First-principles data

r2SCAN run on AuBaTl3 [I4mm] finished: mean atomic volume = 30.4 Å3/atom
r2SCAN run on AgS2Sc [P-3m1] finished: mean atomic volume = 19.3 Å3/atom
PBEsol run on CrFeGe2 [Fm-3m] finished: mean atomic volume = 12.4 Å3/atom
r2SCAN run on Al0.75Mo0.25N [P63mc], substitutionally disordered alloy finished: mean atomic volume = 11.1 Å3/atom
r2SCAN+U run on MgV1.5Al0.5O4 [I41/a], substitutionally disordered alloy finished: mean atomic volume = 10.4 Å3/atom
HSE06 run on MgCN2 [P63/mmc] finished: mean atomic volume = 10.9 Å3/atom
r2SCAN+rVV10 run on C12H4F6 [C2/c] finished: mean atomic volume = 10.2 Å3/atom; vs measured: volume 10.71 Å³/atom (110 K, diffraction)
LDA run on BaCdGa2Al [I-4m2] finished: mean atomic volume = 22.2 Å3/atom
r2SCAN+rVV10 run on AsCuLiP3 [P21] finished: mean atomic volume = 17.4 Å3/atom
r2SCAN+rVV10 run on Al2S3Te2 [C2/m] finished: mean atomic volume = 25.9 Å3/atom
HSE06 run on Lu3O12Sc3Ta [R3] finished: mean atomic volume = 12.1 Å3/atom
PET-OMat-S (machine-learned potential) run on Li3NbSeTe3 [R3m] finished: mean atomic volume = 27.3 Å3/atom
PBEsol run on D019 Fe3Ga, spin-parallel state finished: mean atomic volume = 11.6 Å3/atom; vs measured: Fe3Ga (Pm-3m): volume 12.67 Å³/atom (diffraction)
HSE06 run on BiLu2Sb [R-3m] finished: mean atomic volume = 29.1 Å3/atom
r2SCAN+SOC run on Ta5VCN5 [P3m1] finished: mean atomic volume = 10.5 Å3/atom
rev-vdW-DF2 run on NiO4Pt [P2/m] finished: mean atomic volume = 10.9 Å3/atom
SevenNet-l3i5 (machine-learned potential) run on MnZnZr2 [P4/mmm] finished: mean atomic volume = 17.9 Å3/atom
HSE06 run on O9Sb2SrTa2 [I4/mmm] finished: mean atomic volume = 12.9 Å3/atom
MACE-MPA-0 (machine-learned potential) run on AsCsS2 [R-3m] finished: mean atomic volume = 27.0 Å3/atom
PBEsol run on Sr2CaZn [P4mm] finished: mean atomic volume = 36.6 Å3/atom
PBEsol run on Au2CsK2RbSb2 [Pm] finished: mean atomic volume = 35.8 Å3/atom
r2SCAN run on InPd6Y [P4/mmm] finished: mean atomic volume = 16.6 Å3/atom
HSE06 run on Ge2HfZrO6 [Pc], 2 + 2 superlattice finished: mean atomic volume = 14.1 Å3/atom
r2SCAN run on Co9La2Mg [R3m] finished: mean atomic volume = 15.0 Å3/atom
PBEsol run on Ir2Rh4Al3Ga3 [Pmmm], +2.4% uniaxial strain along [100] finished: mean atomic volume = 13.4 Å3/atom
r2SCAN run on S4SbSc5 [Immm] finished: mean atomic volume = 19.2 Å3/atom
r2SCAN+U run on MnTeO4 [P21/c] finished: mean atomic volume = 11.9 Å3/atom
r2SCAN+rVV10 run on rock salt praseodymium arsenide finished: mean atomic volume = 27.9 Å3/atom; vs measured: volume 26.96 Å³/atom (diffraction)
r2SCAN run on F4MgTl2 [I4/mmm] finished: mean atomic volume = 16.3 Å3/atom
r2SCAN run on Hf2N3Ti [I4/mmm] finished: mean atomic volume = 11.0 Å3/atom
r2SCAN run on Ge4Ni15Pd [P4/mmm] finished: mean atomic volume = 11.2 Å3/atom
r2SCAN run on AlHf2Zn3 [P63/mmc] finished: mean atomic volume = 16.3 Å3/atom